First-principles data

Rb₃AgCl₄ [Pm-3m] | PBEsol | mean atomic volume: 31.0 Å³ per atom
YGaN₂ [P-4m2], (110) biaxial strain, ε∥ = +1.5%, ε⊥ = 0 | HSE06@PBE | calculated min. direct gap: 2.799 eV
K₂PdBr₄ [P4/mmm], uniaxially strained by +1% along [001] | SevenNet-l3i5 (machine-learned potential) | mean atomic volume: 36.4 Å³ per atom [experimental value: unstrained K2PdBr4 (P4/mmm): volume = 33.79 Å³/atom (diffraction)]
phosphorus-doped WS₂ with a dopant concentration of 10^20.62 cm⁻³, grown at 1100 °C with anion share 0.75 and a hydrogen partial pressure of 10^0 bar | VASP (PBEsol) (remark: hydrogen from H2 or its compound with the anion, whichever gives it the lower chemical potential; in holes, at the solubility limit) | common logarithm of the doping limit per cubic centimetre: 17.92